Task: estimate the TM result for V2MoO6 [P-31m] (+2.4% isotropic strain within the (0001) plane).
Answer: density of states within about 0.2 eV of the Fermi level 0.322 states/eV per atom, spin polarisation near the Fermi level 98.48 % and largest spin moment on one atom 1.420 μB

Q: What does LDA give for CoNi [P4/nmm]?
A: The density of states within about 0.2 eV of the Fermi level is 1.109 states/eV per atom, the mean Fermi velocity is 2.946 10⁵ m/s, the spin polarisation near the Fermi level is -67.99 %, the largest spin moment on one atom is 1.601 μB, the magnetocrystalline anisotropy (positive for an easy axis) is -0.009 meV/atom and the magnetocrystalline anisotropy per volume (positive for an easy axis) is -0.140 MJ/m³.
Measurements on Co0.5Ni0.5 (alloy, Fm-3m) find a magnetic anisotropy constant of -0.0108 MJ/m³ (293 K, K1; composition in %). Measurements on CoNi (alloy, Fm-3m) find an ordered moment of 1.8 μB (for Co, neutron diffuse scattering).

Q: What does HSE06 give for Zr2GeC [P63/mmc] (constrained to the Zr2PbC lattice)?
A: The density of states within about 0.2 eV of the Fermi level is 0.335 states/eV per atom.

Task: estimate the PBEsol result for HfPd5 [Cmmm].
Answer: density of states within about 0.2 eV of the Fermi level 0.443 states/eV per atom

Task: estimate the PBEsol result for RhIn2 [Fm-3m].
Answer: density of states within about 0.2 eV of the Fermi level 0.514 states/eV per atom, mean Fermi velocity 8.478 10⁵ m/s, shear modulus (Hill average) 31.89 GPa, Young's modulus (Hill average) 87.15 GPa, elastic constant C11 150.2 GPa and elastic constant C12 87.76 GPa

Q: What does PBEsol give for NbTa2C2 [R-3m]?
A: The density of states within about 0.2 eV of the Fermi level is 0.322 states/eV per atom, the shear modulus (Hill average) is 169.5 GPa, the Young's modulus (Hill average) is 423.3 GPa, the elastic constant C11 is 519.6 GPa, the elastic constant C12 is 123.7 GPa and the elastic constant C13 is 182.7 GPa.

Task: estimate the PBEsol result for LuAl [Pm-3m].
Answer: density of states within about 0.2 eV of the Fermi level 0.399 states/eV per atom, mean Fermi velocity 6.518 10⁵ m/s, shear modulus (Hill average) 39.92 GPa, Young's modulus (Hill average) 101.4 GPa, elastic constant C11 90.91 GPa and elastic constant C12 64.53 GPa

Q: What does AM05 give for Hf2Ir [I4/mcm]?
A: The density of states within about 0.2 eV of the Fermi level is 0.950 states/eV per atom.

Q: What does PBEsol give for Ag2Rh3Zn [P4/mmm]?
A: The density of states within about 0.2 eV of the Fermi level is 1.435 states/eV per atom, the spin polarisation near the Fermi level is -13.29 %, the shear modulus (Hill average) is 58.97 GPa, the Young's modulus (Hill average) is 160.0 GPa, the elastic constant C11 is 273.2 GPa and the elastic constant C12 is 128.4 GPa.

Task: estimate the PBEsol result for the (101) surface of Ti4SiBi2 [I4/mcm] (6.6 Å film).
Answer: density of states within about 0.2 eV of the Fermi level 1.201 states/eV per atom

Task: estimate the HISS result for LaAgGa [P63/mmc].
Answer: density of states within about 0.2 eV of the Fermi level 0.732 states/eV per atom

Task: estimate the r2SCAN+D3(BJ) result for PtNiTe4 [P2/m].
Answer: density of states within about 0.2 eV of the Fermi level 0.473 states/eV per atom